Formula	Symmetry	Case	observed	Method	Result
SrIn4	P21/c	-	-	r2SCAN	crystal density 6.16 g cm⁻³; ΔE vs. competing phases 59 meV atom⁻¹; cohesive energy 2.63 eV atom⁻¹; density of states at the Fermi level 0.39 per eV per atom
KLi₂Sb	#225	-	-	HSE06	calculated Eg^dir 2.38 eV
Al₂AsSb	#115	+1.5% biaxial strain in the (001) plane, other dimensions held	-	PBEsol	hole effective mass (harmonic mean over directions) 0.170 m₀; strain energy Es 4.853 meV atom⁻¹; average of the two in-plane principal stresses (tension taken as positive) 1.951 GPa
BaRh4Sb12	Im-3	-	-	r2SCAN	crystal density 7.99 g cm⁻³; ΔE vs. competing phases 24 meV atom⁻¹; cohesive energy 3.72 eV atom⁻¹; density of states at the Fermi level 0.47 per eV per atom
N₂NbV	#187	-	-	PBEsol	phonon-limited in-plane resistivity ρab at room temperature 19.58 micro-ohm cm; c-axis resistivity due to electron-phonon scattering at room temperature 19.43 micro-ohm cm; EPC constant λ 0.211; mean free path of electrons at room temperature 10.71 nm
PbF2	Fm-3m	at 5 GPa	PbF2 (fluorite, Fm-3m) at ambient pressure: bulk modulus = 61.07 GPa (single crystal, from stiffness constants)	PET-OMAD-S (machine-learned potential)	B0 95 GPa
BaSe₂	#194	-	BaSe2 (C2/c): volume = 33.10 Å³/atom (diffraction)	HSE06+D3	V/N 38 A^3/atom
KPZn	#194	-	-	r2SCAN	crystal density 3.10 g cm⁻³; cohesive energy 2.50 eV atom⁻¹
rock-salt SrSe	Fm-3m	-0.8% uniaxial strain along [110]	-	revPBE	hole effective mass (harmonic mean over directions) 0.453 m₀; strain energy Es 0.407 meV atom⁻¹; σ_uniaxial (tensile > 0) -0.465 GPa
zinc-blende GaSb	F-43m	at 2 GPa	-	PBE	V/N 29 A^3/atom
AgLiMn₂O₅	#12	-	-	PBEsol	magnetic moment per atom 0.0 Bohr magnetons per atom
AsSSe	#152	-	-	HSE06	calculated energy band gap 2.4 eV